- Au3O2(CO3) (P-1): r²SCAN+rVV10 density 9.04 g/cm³, formation energy ΔEcp relative to the most competing phases 65 meV atom⁻¹, cohesive energy Ec 4.20 eV per atom
- BaPd2As2 (P4/mmm): r2SCAN highest zone-centre vibrational wavenumber excluding the longitudinal-optical (LO) shift 216 cm^-1, wavenumber of the softest optical phonon 74 cm^-1, frequency of Ba vibrating in phase with its periodic images 73 cm^-1
- K2CuTaO4 (P4/mmm, no. 123): r2SCAN net spin moment 0.00 μ_B/atom
- CsLuS2 (R-3m): r2SCAN average volume per atom 27.9 Å³ per atom
- Li3Ga2H8(BH4) (P1, no. 1): r2SCAN average volume per atom 10.5 Å³ per atom
- KNaBiAs (P2_1/c, no. 14): HSE06 theoretical band-gap energy 0.16 eV
- B4 zinc oxide, under an applied pressure of 2 GPa: PBEsol lowest q = 0 optical phonon frequency ν_opt (minus sign if imaginary) 92.48 cm^-1, Tr(κL)/3 at room temperature 46.55 W/mK, phonon thermal conductivity perpendicular to the c-axis at room temperature 43.67 W/mK, κL along the c axis at room temperature 52.31 W/mK, mean phonon thermal conductivity κph at room temperature, excluding phonon-isotope scattering 52.16 W/mK; vs lab value: ZnO (P63mc) at ambient pressure: thermal conductivity 0.6 W/(cm K), thermal conductivity 54 W/(m K) (single crystal, along c, 300 K); ZnO (wurtzite, P63mc) at ambient pressure: thermal conductivity 60 W/(m K) (in the basal plane)
- YMoB2 (Pnma): r2SCAN net spin moment 0.00 μ_B/atom
- Gd3Pd7P4 (C2/m, no. 12): r2SCAN density 9.43 g/cm³, formation energy ΔEcp relative to the most competing phases 10 meV atom⁻¹, cohesive energy Ec 4.92 eV per atom, DOS at the Fermi level 0.56 per eV per atom
- Tl2MgF4 (I4/mmm, no. 139): r²SCAN+rVV10 formation energy from the elements -2.76 eV per atom
- BaCu2Fe2S5 (Imma, no. 74): r2SCAN net spin moment 0.00 μ_B/atom
- rhombohedral cesium lead fluoride: r2SCAN average volume per atom 22.1 Å³ per atom; vs lab value: volume 21.84 Å³/atom (diffraction)
- CaMgGe2O6 (R-3): PBE (remark: doubtful) reciprocal of the direction-averaged inverse hole effective mass 8.082 m_0
- KCo2Se2 (I4/mmm, no. 139), double counting: fixed, kelvin: 600: PBEsol+DMFT at 600 K with a fixed double counting minimum of the magnetic-ion character at the VBM and at the CBM (DMFT, 0 if gapless or if the gap is set by a wide band) 0.0 %
- NaCdPb (P4/nmm, no. 129): PBE density 6.56 g/cm³, formation energy ΔEcp relative to the most competing phases 25 meV atom⁻¹, cohesive energy Ec 1.70 eV per atom, DOS at the Fermi level 0.34 per eV per atom
- SrMgSnS4 (I-4, no. 82): r²SCAN, averaged at 300 K average effective mass of holes 1.24 m_0
- Ba2Ag4HgAl5 (Amm2, no. 38): r2SCAN shear elastic modulus 37 GPa, modulus of elasticity 92 GPa
- Ca2MnOsO6 (I4/m, no. 87): PBE+U average volume per atom 12.2 Å³ per atom
- Rb3Sc2CrO6 (C2/m): r2SCAN (remark: the magnetic order is undecided) net spin moment 0.25 μ_B/atom
- B2NP (Cm, no. 8), -0.75% uniaxial strain parallel to [010]: PBE+D3(BJ) bulk modulus 195 GPa
- Ti2Ta3WOs4 (Cmmm, no. 65): PBE net spin moment 0.00 μ_B/atom
- LaCuGa (Pnma, no. 62): r²SCAN+rVV10 shear elastic modulus 33 GPa, modulus of elasticity 84 GPa
- LiMgIrAl (P4/nmm, no. 129): r2SCAN density 7.11 g/cm³, formation energy ΔEcp relative to the most competing phases -28 meV atom⁻¹, cohesive energy Ec 4.11 eV per atom, DOS at the Fermi level 0.32 per eV per atom
- NdRh3B2 (P6/mmm, no. 191): r²SCAN+rVV10 density 9.86 g/cm³, formation energy ΔEcp relative to the most competing phases 3 meV atom⁻¹, DOS at the Fermi level 0.45 per eV per atom
- Ba5Ga5Sn (P-6m2, no. 187): r2SCAN flat-surface solar absorptance 50 %, plasmonic FOM (−Re ε/Im ε) at 633 nm 0.00, R at 633 nm 51 %, light transmittance τv of a layer of thickness 10 nm under daylight illumination 26 %, polarization contrast in reflectance at 633 nm 9 points, average interband ε2 from 800 to 2500 nm 19.5
- RuRh2Al3 (P-3m1, no. 164): PET-OMAD-S (machine-learned potential) formation energy from the elements -0.98 eV per atom
- La2PI2 (P-3m1, no. 164): r2SCAN ρph(300 K) along the best-conducting direction (r2SCAN) 36.99 μΩ·cm
- KCoBr3 (R-3c): r²SCAN+rVV10 net spin moment 0.00 μ_B/atom
- LiLa2Ir (Fm-3m, no. 225): PBE average volume per atom 24.5 Å³ per atom
- BaTiGeO5 (C2/c, no. 15): r2SCAN density 5.15 g/cm³, cohesive energy Ec 5.90 eV per atom
- Na4Sn3F10 (C2/c, no. 15): r2SCAN theoretical Kane energy EP of the lowest direct interband transition 0.18 eV
- Cs3VO3Se (R3c, no. 161): the Bethe-Salpeter equation (on r²SCAN's bands, from G0W0's gap) theoretical first bright exciton energy (based on the G0W0 gap) 3.80 eV